Simulation summary

Q: What does PBEsol give for Al2PSb in P3m1 (-3% biaxial strain in the (0001) plane)?
A: The lowest optical phonon at the zone centre (negative if imaginary) is 59.88 cm⁻¹.

Task: estimate the PBEsol result for W2RuAl5 in P4/mmm.
Answer: lowest optical phonon at the zone centre (negative if imaginary) 55.49 cm⁻¹

Task: estimate the PBEsol result for LuIn3 in Pm-3m.
Answer: lowest optical phonon at the zone centre (negative if imaginary) 89.23 cm⁻¹, electron-phonon coupling constant λ 0.462 and electrons' mean free path at 300 K 10.20 nm

Q: What does r2SCAN give for orthorhombic W2AgPt in Pmm2, #25?
A: The lowest optical phonon at the zone centre (negative if imaginary) is 57.26 cm⁻¹.

Q: What does PBEsol give for NaN3 in R-3m (at 10 GPa)?
A: The lowest optical phonon at the zone centre (negative if imaginary) is 156.7 cm⁻¹.

Q: What does Stillinger-Weber (force field) give for zinc selenide (biaxially strained by +2% in the (111) plane)?
A: The lowest optical phonon at the zone centre (negative if imaginary) is 328.7 cm⁻¹.

Q: What does PBEsol give for tetragonal HfNbC2 in P4/mmm, #123?
A: The lowest optical phonon at the zone centre (negative if imaginary) is 193.1 cm⁻¹, the resistivity from phonons at 300 K (in the basal plane) is 21.63 μΩ cm, the resistivity from phonons at 300 K (along c) is 14.68 μΩ cm, the electron-phonon coupling constant λ is 0.613 and the electrons' mean free path at 300 K is 5.902 nm.

Q: What does PET-OMAD-S (machine-learned potential) give for cubic titanium orthosilicate in F-43m, #216?
A: The lowest optical phonon at the zone centre (negative if imaginary) is 29.23 cm⁻¹.

Task: estimate the PBEsol result for wurtzite CdS in P63mc (at 4 GPa).
Answer: lowest optical phonon at the zone centre (negative if imaginary) 32.11 cm⁻¹, mean lattice thermal conductivity at 300 K 7.239 W/(m K), lattice thermal conductivity across the c axis at 300 K 6.905 W/(m K), lattice thermal conductivity along the c axis at 300 K 7.906 W/(m K) and mean lattice thermal conductivity at 300 K with a single isotope of each element 7.465 W/(m K)
Experimentally, CdS (P63mc) at ambient pressure has a thermal conductivity of 0.2 W/(cm K), or 20 W/(m K) (300 K) and a thermal conductivity of 20 W/(m K) (along c, 300 K). Experimentally, CdS (greenockite, P63mc) at ambient pressure has a thermal conductivity of 14 W/(m K) (in the basal plane).

Task: estimate the PBEsol result for half-Heusler titanium nickel tin in F-43m, #216.
Answer: lowest optical phonon at the zone centre (negative if imaginary) 225.7 cm⁻¹, mean lattice thermal conductivity at 300 K 17.01 W/(m K) and mean lattice thermal conductivity at 300 K with a single isotope of each element 17.90 W/(m K)
As measured, it has a thermal conductivity of 8 W/(m K) (half-Heusler, polycrystal, 298 K, approximate, total, arc melted and annealed, steady state).

Task: estimate the GFN1-xTB (tight binding) result for zinc-blende SiGe in F-43m (-2.4% biaxial strain in the (001) plane, other dimensions held).
Answer: lowest optical phonon at the zone centre (negative if imaginary) 362.3 cm⁻¹

Q: What does PBEsol give for trigonal AlBNP in P3m1, #156?
A: The lowest optical phonon at the zone centre (negative if imaginary) is 178.0 cm⁻¹, the mean lattice thermal conductivity at 300 K is 196.6 W/(m K), the lattice thermal conductivity across the c axis at 300 K is 231.5 W/(m K), the lattice thermal conductivity along the c axis at 300 K is 126.8 W/(m K) and the mean lattice thermal conductivity at 300 K with a single isotope of each element is 201.1 W/(m K).

Q: What does GFN1-xTB (tight binding) give for rock-salt titanium carbide in Fm-3m, #225 (+2.25% [110]/[001] shear strain)?
A: The lowest optical phonon at the zone centre (negative if imaginary) is 374.2 cm⁻¹.

Q: What does PBEsol give for hexagonal molybdenum phosphide (under uniaxial strain of -1% in the [11-20] direction)?
A: The lowest optical phonon at the zone centre (negative if imaginary) is 412.5 cm⁻¹, the electron-phonon coupling constant λ is 0.267 and the electrons' mean free path at 300 K is 11.35 nm.

Task: estimate the PET-MAD-S 1.6 (machine-learned potential) result for rhombohedral calcium cyanamide in R-3m, #166.
Answer: lowest optical phonon at the zone centre (negative if imaginary) 253.4 cm⁻¹

Task: estimate the PBEsol result for trigonal MoTaC2 in P-3m1, #164.
Answer: lowest optical phonon at the zone centre (negative if imaginary) 144.9 cm⁻¹, resistivity from phonons at 300 K (in the basal plane) 36.36 μΩ cm, resistivity from phonons at 300 K (along c) 40.85 μΩ cm, electron-phonon coupling constant λ 0.922 and electrons' mean free path at 300 K 2.634 nm

Q: What does PBEsol give for fluorite CdF2 in Fm-3m?
A: The lowest optical phonon at the zone centre (negative if imaginary) is 218.0 cm⁻¹, the mean lattice thermal conductivity at 300 K is 3.775 W/(m K) and the mean lattice thermal conductivity at 300 K with a single isotope of each element is 3.783 W/(m K).
As measured, it has a thermal conductivity of 4.3 W/(m K) (300 K).

Q: What does PBEsol give for tetragonal Ag2Cd in I4/mmm, #139?
A: The lowest optical phonon at the zone centre (negative if imaginary) is 126.5 cm⁻¹.

Task: estimate the PBE+D3(BJ) result for zinc-blende boron nitride (under biaxial strain of -4.5% in the (001) plane, other dimensions fixed).
Answer: lowest optical phonon at the zone centre (negative if imaginary) 1153 cm⁻¹

Q: What does EAM (force field) give for tetragonal Ag2CuAl in I-4m2, #119?
A: The lowest optical phonon at the zone centre (negative if imaginary) is 127.7 cm⁻¹.

Task: estimate the PET-MAD-S 1.6 (machine-learned potential) result for cubic ScCuSn in F-43m, #216.
Answer: lowest optical phonon at the zone centre (negative if imaginary) 186.4 cm⁻¹

Task: estimate the PBEsol result for tetragonal RhPtNiAl3 in P4mm, #99.
Answer: lowest optical phonon at the zone centre (negative if imaginary) 82.13 cm⁻¹, resistivity from phonons at 300 K (in the basal plane) 13.38 μΩ cm, resistivity from phonons at 300 K (along c) 13.12 μΩ cm, electron-phonon coupling constant λ 0.449 and electrons' mean free path at 300 K 15.58 nm

Task: estimate the PBEsol result for rhombohedral NaP3 in R-3m, #166.
Answer: lowest optical phonon at the zone centre (negative if imaginary) 55.44 cm⁻¹

Task: estimate the PET-OMAD-S (machine-learned potential) result for trigonal YAlN2 in P3m1, #156 (at 3 GPa).
Answer: lowest optical phonon at the zone centre (negative if imaginary) 162.6 cm⁻¹, mean lattice thermal conductivity at 300 K 19.29 W/(m K), lattice thermal conductivity across the c axis at 300 K 21.54 W/(m K), lattice thermal conductivity along the c axis at 300 K 14.79 W/(m K) and mean lattice thermal conductivity at 300 K with a single isotope of each element 19.29 W/(m K)